compound	space group	case	functional	remark	result	measured
ScGeNbO6	P42nm	-	r2SCAN	-	mean Bader basin volume (Sc) 8.3 Å³; mean Bader basin volume (Ge) 6.1 Å³; mean Bader basin volume (Nb) 9.0 Å³; mean Bader basin volume (O) 12.6 Å³	-
orthorhombic ordered AgTe<sub>0.5</sub>S<sub>0.5</sub>	Cmc2<sub>1</sub>	-	r2SCAN+rVV10	-	nearest neighbours (Ag–S) 2.53 Å; nearest neighbours (Te–S) 2.54 Å	-
Ca2RhF8	C2/m	-	HSE06	-	sizes of the largest moments within atomic spheres (Rh) 0.59 μB	-
tetragonal Ca<sub>2</sub>NiPt<sub>3</sub>Ge<sub>4</sub>	P-4m2	-	r2SCAN	-	nearest neighbours (Ni–Ge) 2.46 Å; nearest neighbours (Pt–Ge) 2.46 Å; nearest neighbours (Ca–Pt) 3.24 Å	-
tetragonal Rh<sub>2</sub>InSi	P4/mmm	-	r2SCAN	-	mean interband ε2 from 800 to 2500 nm 20	-
monoclinic BaAgInSe<sub>3</sub>	P2<sub>1</sub>/m	-	HSE06 with spin–orbit coupling	-	undoped Seebeck coefficient with scattering by density of states (900 K) -724 μV/K	-
TlFeF6	P-31c	-	r2SCAN+U	-	electrons per atom (filled shells, F 2p) 5.6; band centre from the valence band top (filled shells, F 2p) -2.11 eV	-
Li2CdGe3	P3m1	-	r2SCAN	-	density 5.03 g/cm³; energy above competing phases 80 meV/atom; cohesive energy 2.78 eV/atom; states at Fermi level 0.26 per eV per atom	-
Sm5As2O10Cl	C2/m	-	r2SCAN shifted to the HSE06 gap	-	refractive index at long wavelengths 2.00; electronic permittivity 3.98; refractive index at 589 nm 2.04; birefringence at long wavelengths 0.076; birefringence at 589 nm 0.082; Abbe number 34	-
half-Heusler TaFeSb	F-43m	-	PET-OMat-S (machine-learned potential)	without LO-TO splitting	highest zone-center phonon 259 cm-1	-
hexagonal Dy<sub>3</sub>CuGeSe<sub>7</sub>	P6<sub>3</sub>	F substituting for Se, site 6c at 0.11 0.26 0.45, in the growth that favours it most	r2SCAN with HSE06 band edges	-	formation energy with Fermi level in mid gap 1.67 eV	-
RbY2CuS4	Cmcm	electrons	r2SCAN with spin–orbit coupling	-	Seebeck coefficient at 900 K (doping 1e+18 per cm³) -622 μV/K; Seebeck coefficient at 900 K (doping 1e+19 per cm³) -431 μV/K; Seebeck coefficient at 900 K (doping 1e+20 per cm³) -238 μV/K; Seebeck coefficient at 900 K (doping 1e+21 per cm³) -73 μV/K	-
monoclinic Bi<sub>2</sub>O<sub>3</sub> (bismuth oxide)	P2<sub>1</sub>/c	H interstitial	r2SCAN with HSE06 band edges	-	transition level above valence band (+1/-1) 2.46 eV; transition level below conduction band (+1/-1) 0.88 eV	-
monoclinic Li<sub>3</sub>MnRuO<sub>6</sub>	C2	-	r2SCAN+U	-	electron density of states mass 9.7 m_e; effective density of conduction states at 300 K 7.6e+20 per cm³; distance to the next conduction band of its spin 0.02 eV; distance to the conduction bottom of the other spin 1.64 eV; hole mass 4.4 m_e; hole density of states mass 4.2 m_e	-
orthorhombic BaSrPdO<sub>3</sub>	Imm2	-	r2SCAN	-	largest clamped film e31f 0.51 C/m²; largest harvesting figure 1.5 GPa	-
CuCoIn2Se5	P1	-	r2SCAN+rVV10	-	volume 23.2 Å³/atom	-
orthorhombic Ti<sub>9</sub>Se<sub>2</sub>(010) on top of rhombohedral RbLaSe<sub>2</sub>(10-11)	-	-	r2SCAN+rVV10	-	shortest distance across 2.51 Å; interface dipole 1.87 eV	-
monoclinic C<sub>6</sub>H<sub>10</sub>Ba<sub>2</sub>O<sub>12</sub>S<sub>2</sub>	P2<sub>1</sub>/m	-	r2SCAN+rVV10	-	energy above hull 148 meV/atom; cohesive energy 4.79 eV/atom; density 2.83 g/cm³	-
orthorhombic Na<sub>2</sub>LiAlP<sub>2</sub>	Cmce	-	r2SCAN	-	hole Frohlich coupling 1.83; hole polaron binding 67 meV; mean longitudinal polar phonon 36 meV	-
tetragonal RbCu<sub>2</sub>F<sub>4</sub>	I4<sub>1</sub>/a	-	r2SCAN	-	magnetisation 0.11 T; spin polarisation at Fermi level -100 %	-
amorphous Ho0.9Zr0.1O1.55 on 4H-SiC	-	-	r2SCAN	a learned potential made the glass	insulator density 8.057 g/cm³; insulator's optical permittivity 3.811	-
orthorhombic SrMgF<sub>4</sub> (strontium magnesium fluoride)	Cmc2<sub>1</sub>	S substituting for F, site 4a at 0 0.08 0.57	HSE06	further charges may be stable	transition level above valence band (+3/+1) 2.60 eV; transition level below conduction band (+3/+1) 6.52 eV; transition level above valence band (+1/0) 3.79 eV; transition level below conduction band (+1/0) 5.33 eV; transition level above valence band (0/-1) 4.44 eV; transition level below conduction band (0/-1) 4.68 eV	-
monoclinic TlBrF	Pm	-	perturbation theory (r2SCAN)	-	electronic permittivity, as AMSET was given it 4.0	-
orthorhombic TeO<sub>2</sub> (tellurium dioxide)	Pnma	-	HSE06	-	calculated least direct gap 4.38 eV	TeO2 (alpha-TeO2 (paratellurite), P41212): smallest direct gap 3.79 eV (powder, diffuse reflectance spectroscopy)
orthorhombic SiS<sub>2</sub>(100)/orthorhombic CaSc<sub>2</sub>O<sub>4</sub>(100) interface	-	-	r2SCAN+rVV10 with HSE06 band edges	-	valence offset (film less substrate) -1.35 eV; conduction offset (film less substrate) -2.67 eV	-
Pr2Br5	P21/m	-	r2SCAN+rVV10	-	rms displacement at 298 K (Pr, a) 0.119 Å; rms displacement at 298 K (Pr, b) 0.094 Å; rms displacement at 298 K (Pr, c) 0.108 Å; rms displacement at 298 K (Br, a) 0.118 Å; rms displacement at 298 K (Br, b) 0.118 Å; rms displacement at 298 K (Br, c) 0.118 Å	-
orthorhombic SbP<sub>5</sub>O<sub>14</sub>	Pnma	Mg substituting for Sb	r2SCAN with HSE06 band edges	further charges may be stable	unpaired electrons (charge 0) 1; unpaired electrons (charge -1) 0.00	-
monoclinic Cs<sub>2</sub>Na<sub>3</sub>LiP<sub>2</sub>	Pm	-	r2SCAN	-	volume 30.4 Å³/atom	-
monoclinic BaZrF<sub>6</sub> (barium hexafluorozirconate)	P2<sub>1</sub>/c	-	r2SCAN	-	electron effective mass 7.40 m_e	-
tetragonal ordered Hg<sub>0.2</sub>Cd<sub>0.8</sub>S	I-4	-	HSE06	-	calculated band gap 1.75 eV	-
trigonal V<sub>2</sub>IrNi<sub>2</sub>Si<sub>4</sub>	P3m1	-1% uniaxial strain along [0001]	r2SCAN	-	calculated band gap 0.00 eV	-
tetragonal lithium metaborate	-	Cl substituting for O	r2SCAN with HSE06 band edges	-	zero phonon line (hole capture at charge -1) 6.58 eV; relaxation energy (hole capture at charge -1) 3.28 eV; mean phonon energy (hole capture at charge -1) 96 meV; lower bound on the Huang Rhys factor (hole capture at charge -1) 34.2; classical barrier to nonradiative capture (hole capture at charge -1) 0.83 eV; emission peak if radiative (hole capture at charge -1) 3.30 eV	-